We ran LDA on RuMoNb2 in #123 and found that its E_form is -0.22 eV atom⁻¹. We ran r²SCAN on TaCuLi2Se4 in #111 and found that its E_form is -0.99 eV atom⁻¹. When lead metavanadate in #146 is calculated with r²SCAN, the E_form is -2.26 eV atom⁻¹. Experimentally, PbV2O6 (Pnma) has a formation enthalpy of -1842 kJ/mol, or -2.121 eV/atom (room-temperature solution calorimetry). We ran SevenNet-l3i5 (machine-learned potential) on hafnium titanate in #119 and found that its E_form is -3.28 eV atom⁻¹. When HfTiO4 (orthorhombic alpha-PbO2 type, disordered, Pbcn) is measured, the formation enthalpy is -2034 kJ/mol, or -3.513 eV/atom (powder, 298 K, oxide-melt solution calorimetry with tabulated oxide enthalpies).